DFT results

compound; symmetry; system; method; remark; net magnetic moment [μB/atom]; observed
Zr2Co6B; Fm-3m; -; r2SCAN; -; 0.32; -
γ-CoV2O6; -; -; HSE06; the magnetic order is undecided; 0.33; saturation moment per atom = 0.3222 μB (powder, in a saturating field, 2 K, magnetisation isotherm)
Ru2Ge3; P-4c2; -; r2SCANh; -; 0.00; -
Sr2Eu2Bi2O; I4/mmm; -; r2SCAN+rVV10; -; 2.00; -
Cr3Co; Pm-3n; uniaxial strain ε = -1.6% along [001]; HSE06; -; 0.74; -
AlVO2(OH)2; C2/m; -; r2SCAN+rVV10; -; 0.00; -
Cs2PaS3; C2/m; -; r2SCAN+rVV10; -; 0.00; -
Co3Pd; Pmmn; -; MS-PBEl; -; 1.46; -
Mg7CuO8; R-3m; P = 10 GPa; PBEsol; -; 0.06; -
Y2GaP; Cmcm; -; r2SCAN; -; 0.00; -
U2SeS3; R-3m; -; r2SCAN+rVV10; -; 0.67; -
MoWB2O8; P-4; 2:2 superlattice; r2SCAN; -; 0.09; -
MnB3; C2/m; -; LDA; -; 0.21; -
Tl3NpI8; C222; -; r2SCAN+U; -; 0.25; -
Ra4GdMn3O12; R-3m; -; r2SCAN+U; -; 0.75; -
WMoO4; Cmmm; -; r2SCAN+U; -; 0.67; -
Tl3VSe4; I-43m; -; r2SCAN+rVV10; -; 0.00; -
WSi2O6; C2/c; -; r2SCAN+U; -; 0.22; -
V3F10; Pmma; -; r2SCAN+U; -; 0.38; -
CsNiScS3; P2_1/m; -; r2SCAN+rVV10; -; 0.00; -
MgV2O2F6; P1; -; r2SCAN+U; -; 0.18; -
AgAuRu2Se5; Cm; -; r2SCAN+rVV10; -; 0.00; -
Sr2MnS3; Pnma; -; r2SCAN; -; 0.00; -
L10 FePd; -; -; r2SCAN; -; 1.75; FePd (alloy, Fm-3m): saturation moment per atom = 1.685 μB (magnetic induction)